BaLaNiS3 (barium lanthanum nickel sulfide) (#63)
functional: HSE06
calculated E_g: 1.6 eV

CoRhNi4Zn2C2 (#139)
functional: r2SCAN
compression modulus: 223 GPa

ordered Cd0.75Hg0.25S (#1), neutral cadmium vacancy (site 4 of 6), 32-atom cell, from the pure elements
functional: HSE06
remark: doubtful: it includes the strain energy of another functional's geometry
defect formation energy: 5.2 eV

Ag2GeTeS2(100) surface (#44), Ag2GeTeS2-terminated, with Ag2GeTeS2 beneath
functional: r2SCAN+rVV10
surface formation energy: 0.4 J m⁻²

AgAl(SO4)2(110) surface (#12), terminated by a half-occupied layer of O, with S, a half-occupied layer of O and 2 O beneath, from the bulk band edges
functional: r2SCAN
valence band maximum below the vacuum level: 9.1 eV

Rb6HCl5 (#12)
functional: r2SCAN+rVV10
valence-band hole effective mass at an angle of 12° to c: 29 m₀
m_h* along b: 37 m₀
m_h* (12° from a*): 40 m₀

Li3Cr3TiO8 (lithium chromium titanium oxide) (#166)
functional: r2SCAN+U
volume: 10 Å3/atom

LaYAgAu intermetallic (#38)
functional: r2SCAN
4d orbital population per Ag atom (occupied states): 9.7
silver 4d band centre (filled states only, Fermi level at zero): -5.47 eV
5d orbital population per Au atom (occupied states): 9.5
gold 5d band centre (filled states only, Fermi level at zero): -5.00 eV

Si3GeSn2 (#156), -2.25% biaxial strain in the (0001) plane
functional: PBEsol
remark: doubtful: the gap is so narrow that the bands may be crossed or inverted
calculated smallest direct gap: 0.019 eV

Ag2MgGeO4 (#82), antisite silver on the magnesium sublattice
functional: HSE06
acceptor level (-/0) above E_v: 1.21 eV
acceptor level (-/0) below E_c: 0.77 eV

CaAl2Si6O16 (#1)
functional: r2SCAN
remark: signs depend on the cell's orientation
ionic contribution to the clamped EO tensor element r22: -0.84 pm/V
ionic contribution to the clamped EO tensor element r31: -0.68 pm/V
ionic contribution to the clamped EO tensor element r32: -0.53 pm/V
ionic contribution to the clamped EO tensor element r13: 0.36 pm/V
ionic contribution to the clamped EO tensor element r41: 0.20 pm/V
ionic contribution to the clamped EO tensor element r51: 0.15 pm/V

ScFeC2 (scandium iron carbide) (#38)
functional: r2SCAN
total magnetic moment per atom: 0.0 μ_B/atom

CuAu2GeSe4 (#82)
functional: r2SCAN
absolute value of the nuclear quadrupole coupling constant of germanium: 1.27 MHz
highest pure quadrupole resonance frequency of germanium: 0.212 MHz
EFG tensor eigenvalue V_zz for Se: 24.0 ×10²¹ V/m²
quadrupole asymmetry parameter for selenium: 0.29

AuAsS4 (#2), neutral gold vacancy (site 1 of 2), 36-atom cell, from the pure elements
functional: r2SCAN+D3(BJ)
defect formation energy: 1.3 eV

Hg2CdSe3 (Cc)
functional: HSE06 + SOC
m_e* (lightest direction): 0.038 m₀
largest principal electron effective mass: 0.041 m₀
m_e* (DOS): 0.033 m₀
conduction band effective density of states N_c at 300 K: 1.5e+17 per cm³

SnPbGe4Si10 (Amm2), -0.75% biaxial strain in the (010) plane
functional: r2SCAN
volume: 22 Å3/atom

PdP2O6 (#53), valence-band holes
functional: HSE06 + SOC
remark: The holes are so heavy that they may hop rather than move in bands, which the calculation assumes
peak relaxation-time-normalized power factor at 300 K: 13 ×10¹⁰ W/(m K² s)
peak relaxation-time-normalized power factor at 600 K: 15 ×10¹⁰ W/(m K² s)
peak relaxation-time-normalized power factor at 900 K: 14 ×10¹⁰ W/(m K² s)

NiSiO3 (C2/c), (100) surface, ending in half a plane of Ni over 2 O, from the bulk band edges
functional: HSE06
valence band maximum below the vacuum level: 6.4 eV

BaI2 (barium iodide) (#139)
functional: vdW-DF
volume: 49 Å3/atom
experiment: BaI2 (Pnma): volume 42.18 Å³/atom (diffraction)

NiPS (Pmn21)
functional: r2SCAN
shortest P–S distance: 2.13 angstrom
shortest Ni–P distance: 2.27 angstrom

CaAlO(AsO4) (C2/c)
functional: the RPA on formation and cohesion (on r2SCAN's orbitals)
energy of formation from the elements within the RPA: -2.67 eV/atom
cohesive energy in the random-phase approximation: 5.15 eV/atom

RbCu2TaTe4 (rubidium copper tantalum telluride) (#40), negative charge carriers (e⁻)
functional: r2SCAN + SOC
remark: The undoped crystal's own electrons and holes change the coefficient by 10 μV/K or more up to 10¹⁸ per cm³ at 900 K, and the second set's often at heavier doping and lower temperature too. Those values hang on the gap, and on giving electrons and holes the same relaxation time. r2SCAN usually makes a gap too narrow. HSE06 gives these bands a gap of 1.70 eV
thermoelectric power at 900 K and a carrier density of 1e+18 cm⁻³: -693 uV/K
thermoelectric power at 900 K and a carrier density of 1e+19 cm⁻³: -569 uV/K
thermoelectric power at 900 K and a carrier density of 1e+20 cm⁻³: -371 uV/K
thermoelectric power at 900 K and a carrier density of 1e+21 cm⁻³: -171 uV/K

Sm3InS6 (samarium indium sulfide) (#58)
functional: DD-RSH-CAM
remark: 4f levels left out
calculated excess of the smallest direct bandgap over the fundamental bandgap at the DD-RSH-CAM level: 0.00 eV

V5W4Rh intermetallic (#123)
functional: r2SCAN
calculated E_g: 0.0 eV

GeSbTe (#156)
functional: r2SCAN+rVV10
compression modulus: 34 GPa

KTlRuO4 (potassium thallium ruthenium oxide) (#2)
functional: r2SCAN+rVV10
3p orbital population per K atom (occupied states): 5.9
VBM-referenced center of mass of the occupied K 3p partial DOS: -12.67 eV
6s orbital population per Tl atom (occupied states): 1.7
VBM-referenced center of mass of the occupied Tl 6s partial DOS: -3.95 eV
6p orbital population per Tl atom (occupied states): 0.6
VBM-referenced center of mass of the occupied Tl 6p partial DOS: -3.93 eV

CdMn2O4 (cadmium manganese oxide) (#141)
functional: r2SCAN+U
average Bader volume per Cd atom: 16.4 Å3
average Bader volume per Mn atom: 8.3 Å3
average Bader volume per O atom: 12.8 Å3

ordered Hf0.125Zr0.625Ti0.25 (#71)
functional: r2SCAN
real part of the dielectric constant at a wavelength of 633 nm: -4.2
ε″(633 nm): 25

Ti2VCo3 (P4/mmm)
functional: r2SCAN
imaginary dielectric function ε_2 (interband only) at 3 eV: 33
imaginary dielectric function ε_2 (interband only) at 5 eV: 9.4

Ba4Pt3Si20 (barium platinum silicide) (#223)
functional: r2SCAN
ΔE_f: -0.4 eV/atom

Fe5Rh intermetallic (#12)
functional: r2SCAN
average Fe Bader charge: 0.16 e
average Rh Bader charge: -0.78 e

InAl2As3 (indium aluminum arsenide) (#44), +1% uniaxial strain along [001]
functional: PBEsol
effective mass of electrons: 0.07 m₀